Simulation summary

Ba2BiTaO6 [C2/m] | r2SCAN | valence-band hole effective mass at an angle of 7° to c 0.41 m_0 | hole effective mass at 7° from the a* axis 0.45 m_0 | hole eff. mass (b direction) 0.49 m_0
tetragonal SrMgPtGe₂ [I4̄m2] | HSE06 | lowest optical-branch frequency at the BZ center (negative for an imaginary mode) 75.39 cm⁻¹
Ruddlesden-Popper dicalcium manganate [I4₁/acd], Ca vacancy hopping, ion charge: 2, path: the easiest | HSE06 on a learned potential's paths | E_mig 1.60 eV
tetragonal Fe₁₄ZnAl [P4/mmm] | r2SCAN | K0 163 GPa
orthorhombic HfFeIr [Imma], 193Ir Mössbauer spectroscopy | r2SCAN | δ(Ir) relative to metallic Ir 1.28 mm/s
rhombohedral bismuth telluride | revTPSS (remark: without LO-TO splitting) | highest Γ-point phonon frequency 141 cm⁻¹; vs measured: highest zone-centre phonon = 133 cm⁻¹ (rhombohedral, 300 K, Raman)
monoclinic tungsten trioxide [P2₁/c], Ni at an interstitial site (Niᵢ), in the growth limit that most favours this defect | r2SCAN with HSE06 band edges | formation energy at the VBM for charge state +4 -6.73 eV | formation energy at the VBM for charge state +3 -5.65 eV | formation energy at the VBM for charge state +2 -4.52 eV | formation energy at the VBM for charge state 0 0.88 eV
La2Rh3PdSn4 [P-4m2] | r2SCAN | mean Bader atomic volume of lanthanum 22.9 Å3 | mean Bader atomic volume of rhodium 22.9 Å3 | mean Bader atomic volume of palladium 21.4 Å3 | mean Bader atomic volume of tin 21.3 Å3
tetragonal AuInS₂ [P4₂/m] | HSE06 | heat of formation -0.46 eV atom⁻¹
orthorhombic MgB₂C₂ [Cmce] | r2SCAN | αe 0.553 | electron-polaron binding energy Eb 38 meV | electron effective mass including polaronic renormalisation 0.74 m_0 | hole Fröhlich parameter αh 0.622 | hole polaron binding energy 43 meV | polaron-renormalized hole effective mass 0.73 m_0
tetragonal Sr₂Pt₄InGa₃ [P4̄m2] | r2SCAN | modulus of elasticity in shear 14.0 GPa | E 40.1 GPa | Poisson coefficient 0.43 | crystal density 10.3 g/cc | bulk modulus B 100 GPa | universal anisotropy index A^U 13
monoclinic Zn₂In₂Te₅ [C2] | HSE06 with spin-orbit coupling | difference between the direct and fundamental band gaps (HSE06+SOC) 0.00 eV | HSE06 band gap reduction due to spin-orbit coupling 0.30 eV
orthorhombic silver sulfide [Cmcm], CB electrons | r2SCAN+SOC | (PF/τ)_max (300 K) 9.9 ×10¹⁰ W/(m K² s) | (PF/τ)_max (600 K) 35 ×10¹⁰ W/(m K² s) | (PF/τ)_max (900 K) 68 ×10¹⁰ W/(m K² s)
tetragonal Nb₂Pt [I4/mcm] | SevenNet-0 (machine-learned potential) | elastic stiffness constant C44 35.18 GPa | Hill-averaged Poisson ratio 0.432 | longitudinal sound speed in the polycrystalline material 4.596 km s⁻¹ | transverse elastic wave velocity in the polycrystal 1.589 km s⁻¹ | θD^el 206.6 K
cubic diamond (carbon), substitutional In dopant (In_C) | r2SCAN with HSE06 band edges | (2+/+) defect level above the top of the valence band 0.08 eV | (2+/+) defect level below the bottom of the conduction band 5.22 eV | (+/0) defect level above the top of the valence band 0.97 eV | (+/0) defect level below the bottom of the conduction band 4.33 eV | (0/-) defect level above the top of the valence band 1.84 eV | (0/-) defect level below the bottom of the conduction band 3.46 eV
monoclinic PbHf₇O₁₅ [P2₁] | HSE06 | calculated band-gap energy 3.82 eV
tetragonal YRhInGa₄ [P4/mmm] | r2SCAN | real part ε1 of the complex permittivity for 633 nm light 2.0 | imaginary relative permittivity (2nk) at 633 nm 24
ilmenite-type magnesium metagermanate [R3̄] | r2SCAN | electron band mass 0.36 m_0
orthorhombic perovskite calcium zirconate, Be at an interstitial site (Beᵢ) | r2SCAN, against HSE06's band edges | min(ET − EV, EC − ET) for the deepest defect level 0.35 eV
t-aluminum fluoride, F vacancy defect (Vac_F), Wyckoff position 8j (0.12, 0.12, 0.09) | r2SCAN with HSE06 band edges | (+/0) defect level above the top of the valence band 7.55 eV | (+/0) defect level below the bottom of the conduction band 2.47 eV | (0/-) defect level above the top of the valence band 7.71 eV | (0/-) defect level below the bottom of the conduction band 2.31 eV
ScIrSn [F-43m] | r2SCAN | heat of formation -0.80 eV atom⁻¹
tetragonal CaAg₂NpS₄ [I4̄m2] | HSE06 | calculated band-gap energy 0.61 eV
Ti5Ru6Al [Immm] | r2SCAN | perceptual lightness L* 81 | CIELAB a* (+ red, − green) -1 | CIELAB b* (+ yellow, − blue) -1 | C* (CIELAB color) 2
SrAlC2 [R-3m], (01-15) surface | r2SCAN | E_vac − E_VBM 3.32 eV
tetragonal KNa₂AsO₄ [I4̄2m] | PBEsol | ε(0) 7.2
rhombohedral InSbGeTe₄ [R3m], 2D form, 2-layer-thick film | optPBE-vdW | cleavage energy Ecl 0.34 J/m^2
IrIn4S2 [C2/m] | r2SCAN+rVV10 | electric field gradient (EFG) Vzz at sulfur nuclei -3.79 ×10²¹ V/m² | ηQ(S) 0.98 | magnitude of e²qQ/h at the S site 6.36 MHz | position of the highest-frequency peak in the sulfur NQR spectrum 3.65 MHz
trigonal In₅AlN₃P₃ [P3m1], +1.8% [0001]/[11̄00] shear strain | HSE06 | electronic DOS in a window of about ±0.4 eV centered on the Fermi energy 0.038 states/eV per atom | E_strain 0.674 meV per atom | shear stress 0.622 GPa
MgVSi2O6 [C2/c] | r2SCAN+U | max. phonon frequency 1154 cm⁻¹ | highest LO phonon frequency at Γ 1139 cm⁻¹ | first moment of the normalized phonon density of states 488 cm⁻¹ | Debye temperature from the mean phonon frequency 935 K | maximum phonon gap 136 cm⁻¹ | zero-point energy 90.7 meV per atom
Hf2PdNiSi4 [Pm] | HSE06 | electronic DOS in a window of about ±0.4 eV centered on the Fermi energy 0.369 states/eV per atom
tetragonal AuLi₂ [I4₁/amd] | r2SCAN | electronic DOS in a window of about ±0.4 eV centered on the Fermi energy 0.309 states/eV per atom | energy per atom referenced to the Immm structure 28.78 meV per atom
double perovskite Ca₂AlTaO₆ | r2SCAN | relative change in cell parameter a (%) for a relative volume change of 1% 0.32 | per cent change in b-axis length for a unit-cell volume change of 1 per cent 0.34 | Δc/c (%) per 1% ΔV/V 0.34